DFT results

Calculations on CsRb₂NbTe₄ (I4̄2m) with r²SCAN+rVV10 yield a me* of 0.91 m₀. With v2-sregTM, we obtain for Na2ScBiSe2S2 (P2/m) (+1.5% biaxial strain in the (001) plane, other dimensions held) (remark: doubtful) a me* of 0.86 m₀. Calculations on La2N2S (C2/c) with r2SCAN yield a me* of 0.55 m₀. With r2SCAN, we obtain for Ra2MgPoO6 (Fm-3m) a me* of 0.26 m₀. Calculations on Li2CuTaS4 (Pc) with PBEsol yield a me* of 1.25 m₀. With LDA, we obtain for C4H5ClN2O4 (P21/c) (at 4.5 GPa) a me* of 2.38 m₀. Calculations on Bi2S3 (C2/m) with r²SCAN+rVV10 yield a me* of 0.22 m₀. Experimentally, Bi2S3 (Pnma) has an electron mass of 0.76 m_e (polycrystal, 3.4e+19 carriers per cm³, 295 K). With r²SCAN+rVV10, we obtain for C₁₈H₂₆N₄O₁₀S₂ (P1̄) a me* of 6.00 m₀. Calculations on C₄H₁₁BBrF₄N (P2₁/m) with r²SCAN+rVV10 yield a me* of 3.80 m₀. With MS2, we obtain for AgAlIBr3 (P1) a me* of 0.39 m₀. With r2SCAN, we obtain for Ac₂IrO₆ (P2₁/c) a me* of 3.30 m₀. Calculations on Cu₂HgSnTe₃Se (Cm) with HSE06 + spin-orbit coupling yield a me* of 0.17 m₀. With r2SCAN, we obtain for SrCa₂SbO₆ (P1) a me* of 41.00 m₀. Calculations on Sr₈AsP₃Br₄ (R3̄m) with r²SCAN+rVV10 yield a me* of 0.46 m₀. Calculations on Zr₄O₅N₂ (P1) with r2SCAN yield a me* of 0.98 m₀. Calculations on K₂Al₂O₃F₂ (C2/m) with r2SCAN yield a me* of 0.51 m₀. Calculations on TlMoCl₆ (R3̄m) with r²SCAN+U+rVV10 yield a me* of 4.30 m₀. Calculations on Tl2Sn2S5 (C2/c) with r²SCAN+rVV10 yield a me* of 0.85 m₀. Calculations on RbK₂PdF₆ (P2₁/c) with r2SCAN yield a me* of 9.80 m₀. Calculations on KScPo₂ (P6₃/mmc) with PBEsol yield a me* of 0.60 m₀. With PBEsol, we obtain for MgCdZn₃Te₅ (R3m) a me* of 0.09 m₀. Calculations on Cd₃Zn₃Se₅Te (P3m1) ((0001) biaxial strain, ε = +0.8%) with PBEsol yield a me* of 0.06 m₀. With r²SCAN+rVV10, we obtain for Sn(NH₃)₂F₄ (P2₁/c) a me* of 0.57 m₀. Calculations on KLiZnS₂ (I4̄m2) with r2SCAN yield a me* of 0.30 m₀. Calculations on FrWF₆ (C2/c) with r²SCAN+U yield a me* of 50.00 m₀. With r2SCAN, we obtain for Sr2Mg(BO3)2 (R-3m) a me* of 0.53 m₀. Calculations on C₆H₄Cl₂N₂Ni (Pnma) with r²SCAN+rVV10 yield a me* of 3.70 m₀. With PBEsol, we obtain for ScAlPAs (P-4m2) a me* of 0.47 m₀. Calculations on KLaGe2O6 (Imm2) with BEEF-vdW yield a me* of 0.47 m₀. Calculations on Rb3HIBr (C2/m) with r²SCAN+rVV10 yield a me* of 0.67 m₀. With r²SCAN+rVV10, we obtain for Sn₂TeBr₂ (R3̄m) a me* of 0.27 m₀. With r2SCAN, we obtain for Mg(NO₃)₂ (Pca2₁) a me* of 13.00 m₀.